In the lab, Cu2GeS3 (Cc) shows a band gap of 1.59 eV (exciton photoluminescence). At the DFT (r2SCAN) level, monoclinic Cu2GeS3 (Cc) shows a r2SCAN starting-point direct band gap of 0.54 eV.
According to DFT (r2SCAN), antiperovskite SnLa₃N has an enthalpy of formation of -1.15 eV per atom.
At the PBEsol, quasi-harmonic to first order level, Ga5Si11As4 (P-4m2) shows an average linear thermal expansion coefficient at 300 K (PBEsol) of 3.4 10⁻⁶/K, an average αL (PBEsol, 300–1000 K) of 4.3 10⁻⁶/K, a Grüneisen γ (PBEsol, 300 K) of 0.48 and a thermal pressure coefficient αK_T at 300 K (PBEsol) of 0.81 MPa/K.
According to DFT-PBE, Cs2HgSnS4 (Fddd) has a crystal density of 4.00 g/cm^3, an energy above the convex hull of competing phases of 17 meV/atom and a cohesive energy per atom of 2.88 eV per atom.
According to DFT (r2SCAN), FeBa₂H₆ (Fm-3m) has an average volume per atom of 13.4 Å³ per atom.
At the r²SCAN+rVV10 level, Se₃Br₂ (C2) shows a Br EFG Vzz of 73.39 10²¹ V/m², an EFG asymmetry parameter η at Br of 0.22, a ⁷⁹Br NQR frequency of 276.0 MHz and a ⁷⁹Br nuclear quadrupole coupling constant of 547.8 MHz.
According to DFT-PBEsol, PdLaSi (P-6m2) has a crystal density of 6.96 g/cm^3 and a DOS(EF) of 0.83 per eV per atom.
According to DFT-PBEsol, L12 ScPt3 (Pm-3m) (+4.5% uniaxial strain along [001], other dimensions held) has a density of states within about 0.2 eV of the Fermi energy of 0.713 states/eV per atom, a mean carrier speed at the Fermi energy of 3.718 10⁵ m/s, a directionally averaged bare plasma frequency of 4.636 eV, an intraband plasma energy for polarisation parallel to the basal plane of 4.669 eV, an intraband plasma frequency ωp (E ∥ c) of 4.568 eV and a mean ρ0 × λ over crystal directions of 10.47 10⁻¹⁶ Ω m².
At the MACE-MPA-0 (machine-learned potential) level, Ni₆MoW (P-6m2) shows a G_VRH of 88.46 GPa, a Hill Young's modulus EH of 232.7 GPa, a C11 of 330.1 GPa, a C12 of 145.9 GPa, a C13 of 140.5 GPa and a C33 of 374.7 GPa.
At the DFT-PBE level, SnCaF₆ (R-3) shows an ε(0) of 4.9.
At the optB88-vdW level, a two-dimensional (2D) nanosheet of 1T-HfS₂ (P-3m1) (3L) (remark: doubtful: the cell isn't fully relaxed) shows an energy of cleavage of 0.41 J/m^2.
According to r²SCAN+rVV10, Cu₃YTe₃ (R-3) has a magnetization M of 0.00 μB per atom.
According to DFT (r2SCAN), Pd₂Ca₂Ge (Fdd2) has a magnetization M of 0.00 μB per atom.
According to hybrid DFT (HSE06), Mn₅O₈ (C2/m) has a magnetization M of 0.00 μB per atom.
At the r²SCAN+rVV10 level, Li₆SiO₄Cl₂ (F-43m) shows an enthalpy of formation of -2.41 eV per atom.
According to hybrid DFT (HSE06), ZnIBr (P2221) has a theoretical band gap of 3.79 eV.
At the DFT (r2SCAN) level, Sc₂CBr (R3m) shows a maximum local magnetic moment of 0.14 μB, a magnetisation μ0M of 0.09 T, a magnitude of the spin polarisation P at the Fermi energy of 18 % and an energy of the lowest non-ferromagnetic order relative to the ferromagnetic state of 6.4 meV per magnetic atom.
According to WC, PbCsF₃ (I4/mcm) has a theoretical band gap of 3.06 eV.
According to DFT (r2SCAN), U₂O₂S (P-3m1) has a crystal density of 10.10 g/cm^3, a cohesive energy per atom of 6.89 eV per atom and a DOS(EF) of 0.03 per eV per atom.
At the PBE0 level, Hf₃O₄F₄ (Cmmm) shows an enthalpy of formation of -3.78 eV per atom.
Experimentally, MgH2 (P42/mnm) has a volume of 10.27 Å³/atom (diffraction). According to DFT (r2SCAN), α-PbO2-type MgH₂ has an average volume per atom of 9.9 Å³ per atom.
At the r²SCAN+rVV10 level, Pt₂H (Cmm2) shows a crystal density of 18.54 g/cm^3, an energy above the convex hull of competing phases of 79 meV/atom, a cohesive energy per atom of 4.78 eV per atom and a DOS(EF) of 0.52 per eV per atom.
According to DFT (r2SCAN), AlGa₃P₄ (P-4m2) has an average volume per atom of 20.3 Å³ per atom.
According to r²SCAN+rVV10, Sc2HfSe3S (Amm2) has a crystal density of 5.91 g/cm^3, an energy above the convex hull of competing phases of 59 meV/atom, a cohesive energy per atom of 5.61 eV per atom and a DOS(EF) of 0.42 per eV per atom.
At the r²SCAN+D4 level, P₄S₄ (R3m) shows a magnetization M of 0.00 μB per atom.
According to DFT (r2SCAN), the Ti₂SiGe₃ (100) surface (C2) (8.6-Å-thick slab) has a density of states within about 0.2 eV of the Fermi energy of 0.450 states/eV per atom.
At the DFT (r2SCAN) level, Cu₃Li₂KN₂ (C2) shows a crystal density of 3.70 g/cm^3, an energy above the convex hull of competing phases of 69 meV/atom and a cohesive energy per atom of 3.31 eV per atom.
According to DFT (LDA), K (Im-3m) (at 2 GPa) has a density of states within about 0.2 eV of the Fermi energy of 0.693 states/eV per atom and a mean carrier speed at the Fermi energy of 7.999 10⁵ m/s.
At the DFT-PBE level, Pb3SnTe4 (P4/mmm) shows a cell length a of 4.614 angstrom, a c lattice constant of 13.09 angstrom, a crystal density of 7.453 g/cm^3 and an average nearest-neighbor distance of 3.249 angstrom.
At the r²SCAN+rVV10 level, BiTlCs₂F₆ (Fm-3m) shows a crystal density of 5.76 g/cm^3 and a cohesive energy per atom of 3.81 eV per atom.
At the DFT-PBEsol level, InZr (P4/mmm) shows a ρph(300 K) along the most conductive axis of 12.87 μΩ-cm, a ratio of the largest to the smallest principal resistivity of 2.52, a resistivity due to phonon scattering at 77 K, calculated with Ziman's formula of 2.79 μΩ-cm, a phonon-limited (1/ρ)(dρ/dT) at T = 300 K of 0.355 % per K, a Drude relaxation time at 300 K of 12.1 fs and a PBEsol plasma energy of 5.02 eV.
At the r²SCAN, of the electrons alone level, Cs2LaLuS4 (P-3m1) shows a birefringence δ of 0.135 and a refr. index of 2.150.